Calculated properties

Hf2PtNiGe2 in R3m, on the lattice of Ti2PtNiGe2
functional: CAM-B3LYP
calculated direct band gap: 4.374 eV

BaAgP in P-6m2
functional: HSE
calculated direct band gap: 1.377 eV

CaC2 in I4/mmm, -3.6% biaxial strain in the (110) plane
functional: GW (G₀W₀@PBE)
calculated direct band gap: 3.827 eV

kesterite Cu2ZnSnSe4 in I-4, -1% biaxial strain in the (001) plane
functional: HSE
calculated direct band gap: 0.783 eV
experiment: unstrained Cu2ZnSnSe4 (tetragonal, I-4): band gap 1.0 eV

SnC in R3m
functional: TASK
calculated direct band gap: 1.277 eV

Sc5InGaN7 in R3m
functional: GGA-PBEsol
calculated direct band gap: 0.878 eV

TlHSe in I4mm, on the lattice of CsHSe
functional: r2SCAN+rVV10
calculated direct band gap: 2.089 eV

Cd2GaBiO6 in R3
functional: HSE
calculated direct band gap: 1.522 eV

CsRb3Tl2Ag2Te4 in Pm
functional: r2SCAN+SOC
calculated direct band gap: 1.445 eV

Sc2GaN3 in Cmcm
functional: HISS+SOC
calculated direct band gap: 2.485 eV

Sc4AlSiNO8 in P21/c, on the lattice of Y4AlSiNO8
functional: LDA
calculated direct band gap: 3.409 eV

Pb2CdS3 in Cmcm
functional: r²SCAN
calculated direct band gap: 1.274 eV

Pb2Hg2STe3 in P3m1, on the lattice of Cd2Hg2STe3
functional: TM
calculated direct band gap: 0.296 eV

Cd3MgS2Te2 in P3m1, at 6 GPa
functional: HSE
calculated direct band gap: 1.049 eV

CH5NSe2 in Pc, at 4 GPa
functional: HSEsol
calculated direct band gap: 1.611 eV

Hg2Cd4S3Se3 in P3m1, at 1 GPa
functional: SCAN0
calculated direct band gap: 1.767 eV

KSr2O6I in R-3, +0.75% biaxial strain in the (11-20) plane
functional: optB86b-vdW
calculated direct band gap: 3.217 eV

TiPdGe in F-43m, -1.5% biaxial strain in the (110) plane
functional: r²SCAN
calculated direct band gap: 1.547 eV

orthorhombic BaSi2 in Pnma, +1.5% uniaxial strain along [001], other dimensions held
functional: DD-r2SCANH
calculated direct band gap: 1.604 eV
experiment: BaSi2 (Pnma): smallest direct gap 1.39 eV (film, 500 nm, 295 K, direct absorption edge from photocurrent spectrum)

cotunnite-type PbBr2 in Pnma, at 6 GPa
functional: LDA
calculated direct band gap: 2.981 eV
experiment: PbBr2 (Pnma) at ambient pressure: band gap 4.23 eV (from exciton spectrum)

Sr3Sb2P in P-62m
functional: HSE
calculated direct band gap: 1.440 eV

BaVBiO6 in P312
functional: GW (G₀W₀@r2SCAN)
calculated direct band gap: 2.322 eV

MgCd2Zn2Se5 in Imm2, on the lattice of MgCd2Zn2S5
functional: GGA-PBEsol
calculated direct band gap: 1.387 eV

LiTiNO in P-6m2, on the lattice of LiHfNO
functional: HSE
calculated direct band gap: 1.498 eV

MgPb3S4 in C2/m, +2% biaxial strain in the (001) plane, other dimensions held
functional: HSE
calculated direct band gap: 1.973 eV
mh* (harmonic average over directions): 0.264 m_e
strain energy per atom: 6.901 meV per atom
mean in-plane normal stress in the tension-positive convention: 2.203 GPa

chalcopyrite-type ZnSiP2
functional: GLLB-SC
calculated direct band gap: 2.242 eV
experiment: smallest direct gap 2.96 eV (298 K)

ZnPbP2 in I-42d, +2% biaxial strain in the (001) plane
functional: HISS
calculated direct band gap: 0.814 eV
strain energy per atom: 6.265 meV per atom
mean in-plane normal stress in the tension-positive convention: 2.098 GPa

ScAgSSe in Cm
functional: PBE0
calculated direct band gap: 3.150 eV

pyrite-type ZnO2, +0.5% biaxial strain in the (110) plane
functional: DD-r2SCANH
calculated direct band gap: 5.863 eV

LuBrI2 in P21/m, +0.75% biaxial strain in the (010) plane
functional: HSE06+D3(BJ)
calculated direct band gap: 3.393 eV
strain energy per atom: 0.318 meV per atom
mean in-plane normal stress in the tension-positive convention: 0.198 GPa

FrCs2I3F6 in C2/m
functional: DD-RSH-CAM
calculated direct band gap: 6.468 eV

InGaO3 in Cmc2_1, -0.75% uniaxial strain along [100]
functional: HSE06+D3(BJ)
calculated direct band gap: 3.519 eV
strain energy per atom: 0.461 meV per atom
axial stress under uniaxial loading (tensile positive): -1.632 GPa
experiment: unstrained InGaO3 (β-Ga2O3 type, C2/m): band gap 3.3 eV (approximate)